Calculated properties

Q: What does PBEsol give for chalcopyrite CuGaTe2 in I-42d (temperature: 300)?
A: The phonon thermal conductivity κ_ph in the best heat-conducting direction at room temperature (Boltzmann transport, PBEsol functional) is 12.89 W m⁻¹ K⁻¹, the average lattice thermal conductivity of the isotopically pure crystal at room temperature (BTE, PBEsol) is 13.17 W m⁻¹ K⁻¹, the PBEsol-BTE ratio of four-phonon to total scattering for heat-transporting modes at room temperature is 17.3 %, the MFP above which phonons contribute half of κ_L at room temperature from the Boltzmann transport equation with PBEsol is 183.4 nm, the lattice thermal conductivity along the a axis at room temperature from the Boltzmann transport equation with the PBEsol functional is 12.89 W m⁻¹ K⁻¹ and the PBEsol phonon thermal conductivity in the b direction at room temperature from Boltzmann transport theory is 12.89 W m⁻¹ K⁻¹.
Experimentally, CuGaTe2 (I-42d) has a thermal conductivity of 7.4 W/(m K) (300 K).